DFT results

Formula	Space group	Case	measured	Theory	Remark	Result
orthorhombic cadmium diphosphide	-	-	CdP2 (phase not stated): band gap = 2.02 eV	HSE12	-	calculated VBM–CBM gap 2.4 eV
CuAgGeS3	P1	-	-	r2SCAN meta-GGA	-	electron effective mass 0.14 m_0
TaTi<sub>2</sub>N<sub>3</sub>	I4/mmm, no. 139	-	-	SOGGA	-	DOS near E<sub>F</sub> (about ±0.2 eV) 0.410 states/eV per atom
V<sub>4</sub>CrCoO<sub>12</sub>	P1, no. 1	-	-	r2SCAN+U	-	m*<sub>DOS</sub> (electrons) 6.8 m_0; conduction band effective density of states N<sub>c</sub> at room temperature 4.5e+20 cm⁻³; separation between the lowest conduction band and the next one of the same spin 0.15 eV; spin splitting between the conduction band edges 0.13 eV; hole effective mass 3.7 m_0; density of states effective mass of holes 2.9 m_0
Ni(NO<sub>3</sub>)<sub>2</sub>·6H<sub>2</sub>O	P-1, no. 2	-	-	r2SCAN+U+rVV10	-	average Bader volume of N 5.5 Å^3; average Bader volume of H 1.7 Å^3; average Bader volume of Ni 8.9 Å^3; average Bader volume of O 15.0 Å^3
Rb<sub>2</sub>P<sub>3</sub>(111) covered by TaRuSb(110)	-	-	-	r2SCAN+rVV10 with HSE06 band edges	-	VBO (film − the substrate) 0.71 eV; CBO (film − the substrate) 0.60 eV
Ga<sub>2</sub>Zn<sub>6</sub>Cu	Immm, no. 71	-	-	r2SCAN meta-GGA	-	real part of the dielectric function at 633 nm -15; ε<sub>2</sub> at 633 nm 13
In<sub>2</sub>Cu<sub>2</sub>SiS<sub>6</sub>	Cc, no. 9	-	-	r2SCAN meta-GGA	-	1D u<sub>rms</sub>(Cu) at 0 K 0.059 Å; 1D u<sub>rms</sub>(In) at 0 K 0.043 Å; 1D u<sub>rms</sub>(Si) at 0 K 0.047 Å; 1D u<sub>rms</sub>(S) at 0 K 0.053 Å
zircon-type ZrSiO<sub>4</sub>	-	-	-	r2SCAN meta-GGA	-	O rms displacement ⟨u²⟩^(1/2) per Cartesian component at 0 K 5.3 pm; O rms displacement ⟨u²⟩^(1/2) per Cartesian component at room temperature 7.2 pm; Si rms displacement ⟨u²⟩^(1/2) per Cartesian component at 0 K 3.8 pm; Si rms displacement ⟨u²⟩^(1/2) per Cartesian component at room temperature 5.3 pm; Zr rms displacement ⟨u²⟩^(1/2) per Cartesian component at 0 K 3.0 pm; Zr rms displacement ⟨u²⟩^(1/2) per Cartesian component at room temperature 5.1 pm
CoFePaH<sub>6</sub>	P-6m2, no. 187	-	-	r2SCAN meta-GGA	-	closest Co–H contact distance 1.63 Å; closest Fe–H contact distance 1.66 Å; closest Pa–H contact distance 2.38 Å
VP4O12	C2/c	-	-	r2SCAN+U	-	AFM ordering temperature (T<sub>N</sub>) 2.3 K; mean-field critical temperature 6.5 K; Weiss temperature θ<sub>W</sub> -5.3 K; bandwidth of the spin-wave dispersion 3.7 meV; maximum magnon velocity v<sub>max</sub> 2.4 km s⁻¹; minimum spin-wave velocity 0.47 km s⁻¹
C<sub>17</sub>H<sub>10</sub>FN<sub>3</sub>O<sub>2</sub>	P-1, no. 2	P = 3 GPa	C17H10FN3O2 (P-1): a = 5.803, b = 7.565, c = 15.752 Å (single crystal, 293 K, single-crystal X-ray diffraction, on the paper's own axes)	rVV10	-	a-axis length 5.388 Å; b-axis length 6.877 Å; lattice constant c 15.36 Å; calculated density 1.818 g/cm3; nearest-neighbor distance averaged over all atoms 1.188 Å; shortest bond length from F to its first coordination sphere 1.378 Å
IrF3	R-3c	-	-	r2SCAN meta-GGA	-	maximum phonon frequency 601 cm⁻¹; maximum longitudinal phonon frequency at the Gamma point 601 cm⁻¹; mean vibrational frequency 323 cm⁻¹; θ<sub>D</sub> (from mean phonon frequency) 620 K; maximum phonon gap 60 cm⁻¹; vibrational zero-point energy 60.1 meV per atom
Al<sub>3</sub>Cu<sub>4</sub>Mo	P4/mmm, no. 123	-	-	DFT-LDA	-	volume per atom 13 Å³/atom
Ba<sub>2</sub>PF	P3m1, no. 156	-	-	r2SCAN+rVV10	-	closest Ba–F contact distance 2.62 Å; closest Ba–P contact distance 3.07 Å
largely disordered La<sub>3</sub>Zr gate electrode on a-HfSiO<sub>4</sub>	-	-	-	r2SCAN meta-GGA	a learned potential made the glass	work function Φ of the detached electrode 2.757 eV; rigid work of separation 3.076 J/m2